When PdZr$_{4}$N$_{2}$ (Cmcm, orthorhombic) is calculated with DFT (r2SCAN), the energy above the convex hull is 26 meV/atom, the E$_{coh}$ is 6.56 eV/atom, the total DOS at the Fermi energy is 0.56 per eV per atom, the γ$_{bare}$ is 9.24 mJ/(mol K²) and the crystal density is 7.54 g/cm3.

When Mg$_{3}$Sc (Fm-3m, cubic) is calculated with DFT (r2SCAN), the energy above the convex hull is 0.0 meV/atom, the E$_{coh}$ is 2.32 eV/atom, the total DOS at the Fermi energy is 0.52 per eV per atom, the γ$_{bare}$ is 4.92 mJ/(mol K²) and the crystal density is 2.18 g/cm3.

We ran DFT (r2SCAN) on Cu$_{3}$RhCa$_{4}$ (Pmm2, orthorhombic) and found that its energy above the convex hull is 23 meV/atom, its E$_{coh}$ is 3.37 eV/atom, its total DOS at the Fermi energy is 0.52 per eV per atom, its γ$_{bare}$ is 9.76 mJ/(mol K²) and its crystal density is 4.06 g/cm3.

We ran PET-OMAD-S (machine-learned potential) on In$_{2}$SrP$_{2}$ (R-3m, rhombohedral) and found that its absolute entropy at 298.15 K is 174.85 J/(mol K).

When Ni2SiO4 (Pnma) is calculated with r2SCAN+U, the constant-volume heat capacity (Cv, 50 K) is 10.5 J/(mol K), the constant-volume heat capacity (Cv, 100 K) is 41.3 J/(mol K), the constant-volume heat capacity (Cv, 200 K) is 92.4 J/(mol K), the constant-volume heat capacity (Cv, 298 K) is 121.8 J/(mol K), the constant-volume heat capacity (Cv, 600 K) is 156.1 J/(mol K) and the constant-volume heat capacity (Cv, 1000 K) is 167.3 J/(mol K). In experiments on Ni2SiO4 (Pnma), the heat capacity is 123 J/(mol K) (olivine, 298 K, adiabatic calorimetry).

We ran PET-OMat, harmonic, at constant volume, on a structure that the potential relaxed and DFT didn't on PdFe$_{5}$ (P4/nmm, tetragonal) and found that its harmonic heat capacity at 298 K by a learned potential is 137.4 J/(mol K).

When Y2GeO4(CO3) (P-1) is calculated with DFT (r2SCAN), the constant-volume heat capacity (Cv, 50 K) is 26 J/(mol K), the constant-volume heat capacity (Cv, 100 K) is 80 J/(mol K), the constant-volume heat capacity (Cv, 200 K) is 151 J/(mol K), the constant-volume heat capacity (Cv, 298 K) is 189 J/(mol K), the constant-volume heat capacity (Cv, 600 K) is 240 J/(mol K) and the constant-volume heat capacity (Cv, 1000 K) is 260 J/(mol K).

We ran DFT (r2SCAN) on Sn$_{2}$Ga$_{6}$Zn (C2/m, monoclinic) and found that its energy above the convex hull is 136 meV/atom, its E$_{coh}$ is 2.64 eV/atom, its total DOS at the Fermi energy is 0.40 per eV per atom, its γ$_{bare}$ is 8.55 mJ/(mol K²), its crystal density is 6.14 g/cm3 and its E$_{form}$ (SOC) is 0.137 eV/atom.

We ran DFT (r2SCAN) on Y$_{3}$P$_{2}$ (Pnma, orthorhombic) and found that its energy above the convex hull is 72 meV/atom, its E$_{coh}$ is 5.26 eV/atom, its total DOS at the Fermi energy is 0.52 per eV per atom, its γ$_{bare}$ is 6.10 mJ/(mol K²) and its crystal density is 4.65 g/cm3.

We ran DFT (r2SCAN) on SnAu$_{3}$Sr (I4mm, tetragonal) and found that its energy above the convex hull is 36 meV/atom, its E$_{coh}$ is 3.60 eV/atom, its total DOS at the Fermi energy is 0.43 per eV per atom, its γ$_{bare}$ is 5.10 mJ/(mol K²), its crystal density is 10.83 g/cm3 and its E$_{form}$ (SOC) is -0.532 eV/atom.

We ran DFT (r2SCAN) on Ba9Ge3N2 (P-3m1) and found that its energy above the convex hull is 56 meV/atom, its E$_{coh}$ is 3.41 eV/atom, its total DOS at the Fermi energy is 0.18 per eV per atom, its γ$_{bare}$ is 5.9 mJ/(mol K²) and its crystal density is 5.17 g/cm3.

We ran r2SCAN, harmonic, at constant volume on V3N2 (R-3c) and found that its molar heat capacity at constant volume at 298 K (harmonic, r²SCAN) is 91.5 J/(mol K).

We ran DFT (r2SCAN) on KSi (I4$_{1}$/acd, tetragonal) and found that its constant-volume heat capacity (Cv, 50 K) is 19.4 J/(mol K), its constant-volume heat capacity (Cv, 100 K) is 33.2 J/(mol K), its constant-volume heat capacity (Cv, 200 K) is 43.0 J/(mol K), its constant-volume heat capacity (Cv, 298 K) is 46.2 J/(mol K), its constant-volume heat capacity (Cv, 600 K) is 49.0 J/(mol K) and its constant-volume heat capacity (Cv, 1000 K) is 49.6 J/(mol K).

When Co$_{3}$RuMoW (R3m, rhombohedral) is calculated with PBEsol+DMFT, the Sommerfeld coefficient γ is 35.784 mJ/(mol K²).

When ScPtGaAl (Amm2) is calculated with DFT (r2SCAN), the energy above the convex hull is 28 meV/atom, the E$_{coh}$ is 5.04 eV/atom, the total DOS at the Fermi energy is 0.35 per eV per atom, the γ$_{bare}$ is 3.28 mJ/(mol K²), the crystal density is 8.20 g/cm3 and the E$_{form}$ (SOC) is -0.997 eV/atom.

We ran DFT (r2SCAN) on YbPd5Ga2 (I4/mmm) and found that its energy above the convex hull is 20 meV/atom, its E$_{coh}$ is 4.26 eV/atom, its total DOS at the Fermi energy is 0.86 per eV per atom, its γ$_{bare}$ is 16.24 mJ/(mol K²), its crystal density is 11.12 g/cm3 and its E$_{form}$ (SOC) is -0.741 eV/atom.

We ran DFT (r2SCAN) on Ca$_{3}$Si$_{5}$ (Fdd2, orthorhombic) and found that its energy above the convex hull is 58 meV/atom, its E$_{coh}$ is 4.12 eV/atom, its total DOS at the Fermi energy is 0.18 per eV per atom, its γ$_{bare}$ is 3.44 mJ/(mol K²) and its crystal density is 2.41 g/cm3.

When BaNi3Si (P4/nmm) (on the lattice of BaAu3Si) is calculated with PBEsol+DMFT, the Sommerfeld coefficient γ is 93.10 mJ/(mol K²).

We ran r2SCAN+rVV10 on C$_{4}$H$_{6}$ClLiN$_{2}$ (Pca2$_{1}$, orthorhombic) and found that its S$_{vib}$(50 K) is 38 J/(mol K), its S$_{vib}$(100 K) is 97 J/(mol K), its S$_{vib}$(200 K) is 183 J/(mol K), its S$_{vib}$(298 K) is 248 J/(mol K), its S$_{vib}$(600 K) is 391 J/(mol K) and its S$_{vib}$(1000 K) is 521 J/(mol K).

When Pt$_{2}$CaSr$_{2}$ (P4/mbm, tetragonal) is calculated with DFT (r2SCAN), the energy above the convex hull is 42 meV/atom, the E$_{coh}$ is 4.21 eV/atom, the total DOS at the Fermi energy is 0.20 per eV per atom, the γ$_{bare}$ is 2.30 mJ/(mol K²), the crystal density is 7.34 g/cm3 and the E$_{form}$ (SOC) is -0.749 eV/atom.

When Cr$_{2}$ScGeS$_{6}$ (R3, rhombohedral) is calculated with DFT (r2SCAN), the energy above the convex hull is 116 meV/atom, the E$_{coh}$ is 4.31 eV/atom, the total DOS at the Fermi energy is 0.18 per eV per atom, the γ$_{bare}$ is 4.2 mJ/(mol K²) and the crystal density is 3.71 g/cm3.

We ran PBEsol+DMFT on Sn$_{2}$Al$_{3}$CoSc$_{3}$ (P-62m, hexagonal) and found that its Sommerfeld coefficient γ is 7.722 mJ/(mol K²).

When AlCoCuSe$_{4}$ (P4$_{1}$22, tetragonal) is calculated with DFT (r2SCAN), the energy above the convex hull is 36 meV/atom, the E$_{coh}$ is 3.73 eV/atom, the total DOS at the Fermi energy is 0.56 per eV per atom, the γ$_{bare}$ is 9.17 mJ/(mol K²) and the crystal density is 5.81 g/cm3.

When Zr$_{2}$YF$_{11}$ (Ibam, orthorhombic) is calculated with DFT (r2SCAN), the constant-volume heat capacity (Cv, 50 K) is 56 J/(mol K), the constant-volume heat capacity (Cv, 100 K) is 143 J/(mol K), the constant-volume heat capacity (Cv, 200 K) is 248 J/(mol K), the constant-volume heat capacity (Cv, 298 K) is 293 J/(mol K), the constant-volume heat capacity (Cv, 600 K) is 333 J/(mol K) and the constant-volume heat capacity (Cv, 1000 K) is 343 J/(mol K).

When AlIn$_{4}$AgTe$_{8}$ (P-42m, tetragonal) is calculated with r2SCAN+rVV10, the S$_{vib}$(50 K) is 134 J/(mol K), the S$_{vib}$(100 K) is 291 J/(mol K), the S$_{vib}$(200 K) is 500 J/(mol K), the S$_{vib}$(298 K) is 633 J/(mol K), the S$_{vib}$(600 K) is 872 J/(mol K) and the S$_{vib}$(1000 K) is 1050 J/(mol K).

When Pd$_{15}$Mg$_{4}$Te (P4/mmm, tetragonal) is calculated with DFT (r2SCAN), the energy above the convex hull is 35 meV/atom, the E$_{coh}$ is 3.94 eV/atom, the total DOS at the Fermi energy is 0.82 per eV per atom, the γ$_{bare}$ is 38.6 mJ/(mol K²), the crystal density is 9.77 g/cm3 and the E$_{form}$ (SOC) is -0.409 eV/atom.

We ran DFT (r2SCAN) on ZnAuMn (I4mm, tetragonal) and found that its energy above the convex hull is 35 meV/atom, its E$_{coh}$ is 2.94 eV/atom, its total DOS at the Fermi energy is 0.21 per eV per atom, its γ$_{bare}$ is 1.53 mJ/(mol K²), its crystal density is 11.18 g/cm3 and its E$_{form}$ (SOC) is -0.250 eV/atom.

When Mg2LuAg (F-43m) is calculated with DFT (r2SCAN), the lowest optical phonon frequency at Γ (imaginary shown as negative) is 98.11 1/cm, the α$_{V}$/3 (300 K) is 18.18 ×10⁻⁶ K⁻¹, the Grüneisen parameter at 300 K is 1.726, the heat capacity at constant pressure (300 K) is 98.76 J/(mol K) and the absolute entropy at 298.15 K is 155.52 J/(mol K).

When ZnZr$_{5}$Sb$_{9}$ (P4/n, tetragonal) is calculated with DFT (r2SCAN), the energy above the convex hull is 7 meV/atom, the E$_{coh}$ is 4.14 eV/atom, the total DOS at the Fermi energy is 0.30 per eV per atom, the γ$_{bare}$ is 10.8 mJ/(mol K²), the crystal density is 7.62 g/cm3 and the E$_{form}$ (SOC) is -0.618 eV/atom.

When AuAgF$_{6}$ (R-3, rhombohedral) is calculated with DFT (r2SCAN), the constant-volume heat capacity (Cv, 50 K) is 54.4 J/(mol K), the constant-volume heat capacity (Cv, 100 K) is 103.2 J/(mol K), the constant-volume heat capacity (Cv, 200 K) is 152.0 J/(mol K), the constant-volume heat capacity (Cv, 298 K) is 172.8 J/(mol K), the constant-volume heat capacity (Cv, 600 K) is 192.0 J/(mol K) and the constant-volume heat capacity (Cv, 1000 K) is 196.8 J/(mol K).

We ran PBEsol+DMFT on BaSrTaNbO6 (F-43m) and found that its Sommerfeld coefficient γ is 8.62 mJ/(mol K²).

We ran r2SCAN+rVV10 on amorphous AsTe (atomic ratio As:Te = 39:61) (remark: a learned potential made the glass) and found that its lattice vibrational entropy at 300 K is 5.69 k_B per atom and its zero-point vibrational energy (ZPVE) is 20.3 meV/atom.